First-principles data

When trigonal La2PtO2 (lanthanum platinum oxide) (space group P-3m1, no. 164) is calculated with r2SCAN meta-GGA, the ΔEf is -2.8 eV per atom.

When rhombohedral intermetallic CsLi2Bi (space group R-3m, no. 166) is calculated with r2SCAN meta-GGA, the ΔEf is -0.6 eV per atom.

We ran DFT (PBEsol) on tetragonal KN3 (space group I4/mcm) and found that its ΔEf is -0.2 eV per atom. In experiments on it, the formation enthalpy is -0.00363 eV/atom (298 K).

We ran r2SCAN+rVV10 on orthorhombic CsLiBeTe2 (cesium lithium beryllium telluride) (space group Cmme, no. 67) and found that its ΔEf is -1.0 eV per atom.

When Cu2GeBr4 (space group Cmmm) is calculated with r2SCAN+rVV10, the ΔEf is -0.4 eV per atom.

When ScAl3O6 (space group R-3) is calculated with SevenNet-l3i5 (machine-learned potential), the ΔEf is -3.0 eV per atom.

We ran r2SCAN+U on monoclinic AgVF7 (silver vanadium fluoride) (space group P21, no. 4) and found that its ΔEf is -2.3 eV per atom.

We ran r2SCAN meta-GGA on orthorhombic Na3VO4 (sodium vanadium oxide) (space group Pmn21, no. 31) and found that its ΔEf is -2.3 eV per atom. In the lab, Na3VO4 (phase not stated) shows a formation enthalpy of -1757 kJ/mol.

When CsMgH3 (space group Pm-3m) is calculated with r2SCAN meta-GGA, the ΔEf is -0.3 eV per atom.

When NaCrS2 (space group Fd-3m) is calculated with DFT (PBE), the ΔEf is -0.9 eV per atom.

We ran r2SCAN meta-GGA on tetragonal KCu4S3 (potassium copper sulfide) (space group P4/mmm, no. 123) and found that its ΔEf is -0.5 eV per atom.

When chalcopyrite TlAgTe2 is calculated with r2SCAN meta-GGA, the ΔEf is -0.2 eV per atom. As measured, TlAgTe2 (phase not stated) has a formation enthalpy of -71.5 kJ/mol (298 K, EMF).

We ran r2SCAN meta-GGA on TiSe2 (space group Pbcn) and found that its ΔEf is -1.2 eV per atom.

We ran r2SCAN meta-GGA on orthorhombic YNi2Si (yttrium nickel silicide) (space group Pnma, no. 62) and found that its ΔEf is -0.7 eV per atom.

We ran HSEsol on tetragonal KLiMgTe2 (potassium lithium magnesium telluride) (space group I-4m2, no. 119) and found that its ΔEf is -1.2 eV per atom.

We ran DFT (PBEsol) on hexagonal CaNiAs (calcium nickel arsenide) (space group P63/mmc, no. 194) and found that its ΔEf is -0.8 eV per atom.

When rhombohedral KO3Br (space group R3m, no. 160) is calculated with PBE+D3, the ΔEf is -0.7 eV per atom. Experiment gives KO3Br (R3m) a formation enthalpy of -360.2 kJ/mol (298 K).

When triclinic Hg8O5Br2 (space group P1, no. 1) is calculated with r2SCAN+rVV10, the ΔEf is -0.4 eV per atom.

We ran r2SCAN meta-GGA on CuB2AsS2 (space group I-4m2) and found that its ΔEf is -0.2 eV per atom.

We ran DFT (PBE) on monoclinic ScLuSi2O7 (space group C2, no. 5) (remark: doubtful: it includes the strain energy of another functional's geometry) and found that its ΔEf is -3.2 eV per atom.

When RhPdCd2 (space group Fm-3m) is calculated with r2SCAN meta-GGA, the ΔEf is -0.3 eV per atom.

We ran r2SCAN meta-GGA on RbAgHgF6 (space group F-43m) and found that its ΔEf is -1.7 eV per atom.

When cubic intermetallic PtGa (space group Pm-3m, no. 221) is calculated with r2SCAN meta-GGA, the ΔEf is -0.5 eV per atom. Experiment gives PtGa (P213) a formation enthalpy of -114.6 kJ/mol, or -0.5939 eV/atom (298 K, direct synthesis calorimetry).

When cubic NaPaXe2Cl6 (space group Fm-3m, no. 225) is calculated with r2SCAN+rVV10, the ΔEf is -1.8 eV per atom.